Simulation summary

cubic Ag₃HfRbS₄ (space group #215) / r2SCAN+rVV10 shifted to the HSE06 gap / refractive index extrapolated to infinite wavelength 2.15 / ε_inf 4.64 / n(589 nm) 2.26 / direct absorption edge (α = 1 μm⁻¹) 3.17 eV / calculated blueshift of the absorption onset from the bandgap 0.79 eV / direct absorption edge (α = 10 μm⁻¹) 4.31 eV
triclinic C₁₈H₁₉NO₂ (space group #2) / r2SCAN+rVV10 shifted to the HSE06 gap / refractive index extrapolated to infinite wavelength 1.74 / ε_inf 3.04 / n(589 nm) 1.79 / long-wavelength refractive-index anisotropy 0.209 / birefringence at a wavelength of 589 nm 0.228 / Vd 22
monoclinic Cl₆CsRb₂U (space group #14) / r2SCAN+U shifted to the HSE06 gap / refractive index extrapolated to infinite wavelength 1.62 / ε_inf 2.64 / n(589 nm) 1.66 / long-wavelength refractive-index anisotropy 0.010 / birefringence at a wavelength of 589 nm 0.012 / Vd 20
monoclinic CeCl₂Se₂ (space group #12) / r2SCAN+rVV10 shifted to the HSE06 gap / refractive index extrapolated to infinite wavelength 2.53 / ε_inf 6.38 / n(589 nm) 2.52 / long-wavelength refractive-index anisotropy 0.173 / birefringence at a wavelength of 589 nm 0.505 / direct absorption edge (α = 1 μm⁻¹) 1.42 eV
zinc-blende ZnS (space group F-43m) / r2SCAN shifted to the HSE06 gap / refractive index extrapolated to infinite wavelength 2.28 / ε_inf 5.22 / n(589 nm) 2.37 / Vd 20 / direct absorption edge (α = 1 μm⁻¹) 3.40 eV / calculated blueshift of the absorption onset from the bandgap 0.02 eV [experiment: refractive index = 2.36 (zincblende, single crystal, n0), electronic permittivity = 5.13 (cubic)]
MgNiP2O7 (space group C2) / r2SCAN+U shifted to the HSE06 gap / refractive index extrapolated to infinite wavelength 1.67 / ε_inf 2.79 / n(589 nm) 1.68 / long-wavelength refractive-index anisotropy 0.010 / birefringence at a wavelength of 589 nm 0.010 / Vd 70
orthorhombic AuCl₂Cs₃ (space group #71) / r2SCAN+rVV10 shifted to the HSE06 gap / refractive index extrapolated to infinite wavelength 1.79 / ε_inf 3.19 / n(589 nm) 1.85 / long-wavelength refractive-index anisotropy 0.022 / birefringence at a wavelength of 589 nm 0.034 / Vd 15
RbK3Pa2Se6 (space group C2/m) / r2SCAN+rVV10 shifted to the HSE06 gap / refractive index extrapolated to infinite wavelength 2.12 / ε_inf 4.48 / n(589 nm) 2.24 / long-wavelength refractive-index anisotropy 0.138 / birefringence at a wavelength of 589 nm 0.195 / direct absorption edge (α = 1 μm⁻¹) 2.27 eV
orthorhombic CuO₄PtZn (space group #74) / r2SCAN shifted to the HSE06 gap / refractive index extrapolated to infinite wavelength 2.35 / ε_inf 5.52 / n(589 nm) 2.48 / long-wavelength refractive-index anisotropy 0.134 / birefringence at a wavelength of 589 nm 0.166 / Vd 11
triclinic Co₂O₂₄P₆V₃W (space group #1) / r2SCAN+U shifted to the HSE06 gap / refractive index extrapolated to infinite wavelength 1.82 / ε_inf 3.31 / n(589 nm) 1.96 / long-wavelength refractive-index anisotropy 0.051 / birefringence at a wavelength of 589 nm 0.122 / direct absorption edge (α = 1 μm⁻¹) 2.16 eV
hexagonal KSr(CO₃)F (potassium strontium fluorocarbonate) (space group #187) / r2SCAN shifted to the HSE06 gap / refractive index extrapolated to infinite wavelength 1.51 / ε_inf 2.29 / n(589 nm) 1.52 / long-wavelength refractive-index anisotropy 0.096 / birefringence at a wavelength of 589 nm 0.101 / Vd 73 [experiment: size of the birefringence = 0.1049 (at 1064 nm, refractive indices measured at five wavelengths)]
triclinic C₁₃H₉CdN₅S₅ (space group #2) / r2SCAN+rVV10 shifted to the HSE06 gap / refractive index extrapolated to infinite wavelength 1.89 / ε_inf 3.58 / n(589 nm) 1.96 / long-wavelength refractive-index anisotropy 0.231 / birefringence at a wavelength of 589 nm 0.259 / Vd 17
C12H20ClN5 (space group P-1) / r2SCAN+rVV10 shifted to the HSE06 gap / refractive index extrapolated to infinite wavelength 1.69 / ε_inf 2.86 / n(589 nm) 1.72 / long-wavelength refractive-index anisotropy 0.242 / birefringence at a wavelength of 589 nm 0.274 / Vd 33
tetragonal FH₂KMg (space group #123) / r2SCAN shifted to the HSE06 gap / refractive index extrapolated to infinite wavelength 1.63 / ε_inf 2.64 / n(589 nm) 1.65 / long-wavelength refractive-index anisotropy 0.075 / birefringence at a wavelength of 589 nm 0.086 / Vd 35
monoclinic CoMnO₆Sm₂ (space group #14) / r2SCAN+U shifted to the HSE06 gap / refractive index extrapolated to infinite wavelength 2.37 / ε_inf 5.60 / n(589 nm) 2.55 / long-wavelength refractive-index anisotropy 0.038 / birefringence at a wavelength of 589 nm 0.050 / Vd 7.3
tetragonal F₇Li₂Mg₂Rb (space group #139) / r2SCAN shifted to the HSE06 gap / refractive index extrapolated to infinite wavelength 1.41 / ε_inf 1.99 / n(589 nm) 1.42 / long-wavelength refractive-index anisotropy 0.002 / birefringence at a wavelength of 589 nm 0.002 / Vd 130
orthorhombic HfO₂ (hafnium(IV) oxide) (space group #60) / r2SCAN shifted to the HSE06 gap / refractive index extrapolated to infinite wavelength 2.02 / ε_inf 4.07 / n(589 nm) 2.05 / long-wavelength refractive-index anisotropy 0.061 / birefringence at a wavelength of 589 nm 0.064 / Vd 45 [experiment: HfO2 (phase not stated): refractive index = 2.08 (at 480 nm), electronic permittivity = 4 (refractive index squared)]
Yb3B5O12 (space group Pmna) / r2SCAN shifted to the HSE06 gap / refractive index extrapolated to infinite wavelength 1.78 / ε_inf 3.15 / n(589 nm) 1.79 / long-wavelength refractive-index anisotropy 0.057 / birefringence at a wavelength of 589 nm 0.063 / Vd 57
stephanite (Ag₅S₄Sb) / r2SCAN shifted to the HSE06 gap / refractive index extrapolated to infinite wavelength 2.86 / ε_inf 8.16 / n(589 nm) 3.26 / long-wavelength refractive-index anisotropy 0.065 / birefringence at a wavelength of 589 nm 0.017 / direct absorption edge (α = 1 μm⁻¹) 1.75 eV
monoclinic C₆H₁₆N₆O₁₀Zn (space group #15) / r2SCAN+rVV10 shifted to the HSE06 gap / refractive index extrapolated to infinite wavelength 1.59 / ε_inf 2.53 / n(589 nm) 1.61 / long-wavelength refractive-index anisotropy 0.211 / birefringence at a wavelength of 589 nm 0.223 / Vd 52
Fe2HfGe (space group Fm-3m) / r2SCAN shifted to the HSE06 gap / refractive index extrapolated to infinite wavelength 4.37 / ε_inf 19.1 / n(589 nm) 5.45 / direct absorption edge (α = 1 μm⁻¹) 1.65 eV / calculated blueshift of the absorption onset from the bandgap 0.91 eV / direct absorption edge (α = 10 μm⁻¹) 2.17 eV
tetragonal AgKNaPS₄ (space group #82) / r2SCAN shifted to the HSE06 gap / refractive index extrapolated to infinite wavelength 2.10 / ε_inf 4.42 / n(589 nm) 2.18 / long-wavelength refractive-index anisotropy 0.081 / birefringence at a wavelength of 589 nm 0.089 / Vd 18
orthorhombic AgNbO₃ (silver metaniobate) (space group #63) / r2SCAN shifted to the HSE06 gap / refractive index extrapolated to infinite wavelength 2.49 / ε_inf 6.20 / n(589 nm) 2.69 / long-wavelength refractive-index anisotropy 0.009 / birefringence at a wavelength of 589 nm 0.040 / direct absorption edge (α = 1 μm⁻¹) 2.47 eV
monoclinic AgCu₂F₆ (space group #14) / r2SCAN shifted to the HSE06 gap / refractive index extrapolated to infinite wavelength 1.85 / ε_inf 3.41 / n(589 nm) 1.99 / long-wavelength refractive-index anisotropy 0.227 / birefringence at a wavelength of 589 nm 0.265 / Vd 4.8
triclinic C₁₂H₉BrCl₃NO (space group #2) / r2SCAN+rVV10 shifted to the HSE06 gap / refractive index extrapolated to infinite wavelength 1.80 / ε_inf 3.23 / n(589 nm) 1.84 / long-wavelength refractive-index anisotropy 0.233 / birefringence at a wavelength of 589 nm 0.261 / Vd 22
rhombohedral HfMgN₂ (space group #166) / r2SCAN shifted to the HSE06 gap / refractive index extrapolated to infinite wavelength 2.59 / ε_inf 6.71 / n(589 nm) 2.74 / long-wavelength refractive-index anisotropy 0.198 / birefringence at a wavelength of 589 nm 0.232 / direct absorption edge (α = 1 μm⁻¹) 3.47 eV
orthorhombic O₄SiSrTl₂ (space group #31) / r2SCAN+rVV10 shifted to the HSE06 gap / refractive index extrapolated to infinite wavelength 2.07 / ε_inf 4.30 / n(589 nm) 2.19 / long-wavelength refractive-index anisotropy 0.055 / birefringence at a wavelength of 589 nm 0.109 / direct absorption edge (α = 1 μm⁻¹) 2.61 eV
SiO2 (space group I-42d) / r2SCAN shifted to the HSE06 gap / refractive index extrapolated to infinite wavelength 1.45 / ε_inf 2.11 / n(589 nm) 1.46 / long-wavelength refractive-index anisotropy 0.005 / birefringence at a wavelength of 589 nm 0.005 / Vd 91 [experiment: SiO2 (amorphous): electronic permittivity = 2.13; SiO2 (phase not stated): size of the birefringence = 0.009; SiO2 (quartz, P3121): refractive index = 1.5442 (at 589 nm, 293 K)]
triclinic C₁₃H₁₇N₃OS (space group #2) / r2SCAN+rVV10 shifted to the HSE06 gap / refractive index extrapolated to infinite wavelength 1.77 / ε_inf 3.12 / n(589 nm) 1.81 / long-wavelength refractive-index anisotropy 0.345 / birefringence at a wavelength of 589 nm 0.406 / Vd 22
monoclinic BeCsF₄Tl (space group #11) / r2SCAN shifted to the HSE06 gap / refractive index extrapolated to infinite wavelength 1.63 / ε_inf 2.67 / n(589 nm) 1.66 / long-wavelength refractive-index anisotropy 0.032 / birefringence at a wavelength of 589 nm 0.041 / Vd 37
monoclinic Bi₃TiNbO₉ (bismuth titanate niobate) (space group #4) / r2SCAN shifted to the HSE06 gap + spin-orbit coupling / refractive index extrapolated to infinite wavelength 2.40 / ε_inf 5.78 / n(589 nm) 2.50 / long-wavelength refractive-index anisotropy 0.061 / birefringence at a wavelength of 589 nm 0.072 / Vd 20
monoclinic BaCuF₇Ru (space group #9) / r2SCAN shifted to the HSE06 gap / refractive index extrapolated to infinite wavelength 1.75 / ε_inf 3.05 / n(589 nm) 1.87 / long-wavelength refractive-index anisotropy 0.123 / birefringence at a wavelength of 589 nm 0.262 / direct absorption edge (α = 1 μm⁻¹) 2.65 eV